Q: What does r2SCAN give for Mg₃Pt₁₂Sb (P4/mmm)?
A: The elastic constant (C11) is 285 GPa, the elastic constant (C12) is 179 GPa, the elastic constant (C13) is 167 GPa, the elastic constant (C33) is 280 GPa, the elastic constant (C44) is 82.5 GPa and the elastic constant (C66) is 108 GPa.

Task: estimate the r2SCAN result for FeCoAl₂ (P2/m).
Answer: volume 11.9 Å³ per atom

Q: What does HSE06 give for interstitial F in AcSF (P4/nmm)?
A: The transition level above valence band (+1/-1) is 1.62 eV and the transition level below conduction band (+1/-1) is 1.30 eV.

Q: What does r2SCAN+rVV10 with HSE06 band edges give for Ag on Mg's site in AgMg2InTe4 (I-42m) (remark: further charges may be stable)?
A: The unpaired electrons (charge 0) is 1 and the unpaired electrons (charge -1) is 0.00.

Q: What does r2SCAN+rVV10 give for PbSe (Cm)?
A: The bulk modulus is 31 GPa.
In experiments on PbSe (cubic, Fm-3m), the bulk modulus is 47.7 GPa (from single-crystal elastic constants).

Q: What does r2SCANh give for nordenskiöldine (CaSn(BO₃)₂)?
A: The static dielectric constant is 8.3.

Task: estimate the r2SCAN result for Ca₅LaS₆ (C2/m).
Answer: resistivity times mean free path along worst axis 42.5 ×10⁻¹⁶ Ω m²

Task: estimate the r2SCAN+rVV10 result for C₁₃H₈Cl₂O (C2/c).
Answer: bulk over shear modulus 2.00, longitudinal sound speed 3.67 km/s, transverse sound speed 2.01 km/s, mean sound speed 2.24 km/s, Debye temperature 302 K and minimum lattice thermal conductivity 0.87 W/(m K)

Task: estimate the r2SCAN+rVV10 result for CsSmS2 (R-3m).
Answer: bulk modulus 46 GPa

Q: What does r2SCAN+rVV10 give for ScGeTe₃ (P2₁/m)?
A: The reflectance (450 nm) is 38 %, the reflectance (550 nm) is 36 %, the reflectance (633 nm) is 38 % and the reflectance (650 nm) is 37 %.

Task: estimate the r2SCAN+SOC result for Sc₆Co₅Pd (Cmmm).
Answer: spin magnetisation 0.10 T

Task: estimate the r2SCAN result for selenium substituting for sulfur in Rh₃Bi₂S₂ (I2₁3) (1/8 substitution).
Answer: density of states within about 0.4 eV of the Fermi level 0.475 states/eV per atom

Q: What does HSE06 give for SmTmS₃ (Pnma) (remark: 4f levels left out)?
A: The computed band gap is 1.48 eV.

Task: estimate the r2SCAN result for ZrN (P6̄2m) ((0001) in-plane biaxial strain of +2.4%, no out-of-plane cell relaxation).
Answer: lowest optical phonon at the zone centre (negative if imaginary) 108.4 cm⁻¹

Task: estimate the HSE06 result for an arsenic antisite on the gallium site in GaAs.
Answer: net spin moment (charge +2) 0 μB, net spin moment (charge +1) 1 μB and net spin moment (charge 0) 0 μB

Task: estimate the r2SCAN result for LaVO₄ (I4₁/a) (input structure in space group I41/a).
Answer: bulk modulus 136 GPa
In the lab, LaVO4 (P21/c) shows a bulk modulus of 106 GPa (equation of state).

Task: estimate the HSE06+SOC result for electrons as charge carriers in SrBAsO₅ (P3₁21).
Answer: Seebeck coefficient at 900 K (doping 1e+18 per cm³) -551 μV/K, Seebeck coefficient at 900 K (doping 1e+19 per cm³) -354 μV/K and Seebeck coefficient at 900 K (doping 1e+20 per cm³) -170 μV/K

Q: What does r2SCAN give for a (100)-oriented Ti₃As surface (P4₂/n) (top layer Ti, then As and Ti)?
A: The moment within spheres of topmost atoms (Ti) is 1.22 μB.

Q: What does r2SCAN+U give for Cu₂NiSiO₅ (C2/m)?
A: The field gradient Vzz (Ni) is 3.98 ×10²¹ V/m², the field gradient's asymmetry (Ni) is 0.10, the quadrupole coupling size (Ni) is 15.6 MHz, the highest NQR line (Ni) is 7.81 MHz, the field gradient Vzz (Si) is -2.34 ×10²¹ V/m² and the field gradient's asymmetry (Si) is 0.76.

Task: estimate the r2SCAN result for Zn substituting for Ga at the As-terminated ErAs(001)/GaAs(001) interface (areal density 1.56 × 10¹⁴ cm⁻²) (remark: an idealized interface; this method failed its lab check on Si and Ge).
Answer: energy relative to the main interface site (in place of Ga, in the interior of GaAs) 0.06 eV, energy relative to the main interface site (in place of Ga, in the sixth atomic layer of GaAs) 0.08 eV, energy relative to the main interface site (in place of Ga, in the fourth atomic layer of GaAs) 0.00 eV and energy relative to the main interface site (in place of Ga, in the second atomic layer of GaAs) 0.10 eV

Task: estimate the r2SCAN+rVV10 result for C₅H₈BrCuF₂NO₂ (P2₁/m).
Answer: shear modulus 7.5 GPa, Young's modulus 20.6 GPa, Poisson ratio 0.36, density 2.38 g/cm³, hydrostatic bulk modulus 23.3 GPa and universal anisotropy index 19

Q: What does r2SCAN give for AuSc₄TeSe₂ (P2/m)?
A: The absorption of a small sphere in water (400 to 700 nm) is 25 μm²/μm³ and the absorption of a small sphere in water (700 to 1350 nm) is 9.3 μm²/μm³.

Q: What does r2SCAN give for a self-trapped electron polaron in M-LiTa₃O₈?
A: The trapping energy is 0.15 eV, the level below conduction band is 1.01 eV and the distortion energy is 0.86 eV.

Q: What does r2SCAN give for Ni₃VTe₂S₂ (Cmm2)?
A: The states at the Fermi level is 0.68 per eV per atom.